{"formula": "monoclinic TiBaO3", "sg": "P21/m", "xc": "r2SCAN+rVV10", "remark": "doubtful: it includes the strain energy of another functional's geometry", "formation energy [eV per atom]": -3.4, "measured": "TiBaO3 (P4mm): formation enthalpy = -1660 kJ/mol, or -3.441 eV/atom (298 K, Barin's thermochemical tables)"}
{"formula": "MgCd3O4", "sg": "Pmmm", "case": "N on O's site, site 1g at 0 0.5 0.5, in the growth that favours it most", "xc": "r2SCAN with HSE06 band edges", "formation energy with Fermi level at valence band top (charge -1) [eV]": 4.09}
{"formula": "YNi4Sn6", "sg": "I-42m", "xc": "r2SCAN", "wavelength (dip in reflectance) [nm]": 400, "reflectance (dip in reflectance) [%]": 50}
{"formula": "tetragonal NiCo2Sc5", "sg": "I4/mcm", "xc": "r2SCAN", "mean Bader charge (Sc) [e]": 1.34, "mean Bader charge (Co) [e]": -1.95, "mean Bader charge (Ni) [e]": -2.79}
{"formula": "stannite-type ZnCu2GeS4", "case": "p-type transport", "xc": "HSE06+SOC", "highest power factor over relaxation time (with a coefficient of at least 100 microvolt per K, 300 K) [×10¹⁰ W/(m K² s)]": 11}
{"formula": "TlPb2PuBr8", "sg": "P2/m", "xc": "r2SCAN+U", "magnetic moment [μB per atom]": 0.4}
{"formula": "SnSe2", "sg": "I-42d", "xc": "r2SCAN+SOC", "valence split off energy [eV]": 0.34, "valence spin splitting [meV]": 12, "valence spin splitting coefficient α [eV Å]": 0.26, "conduction spin splitting [meV]": 0.00, "conduction spin splitting coefficient α [eV Å]": 0.09}
{"formula": "orthorhombic GaCa3As3", "sg": "Cmce", "xc": "r2SCAN+rVV10", "hole mass (along c) [m_e]": 0.41, "hole mass (along b) [m_e]": 0.82, "hole mass (along a) [m_e]": 0.93}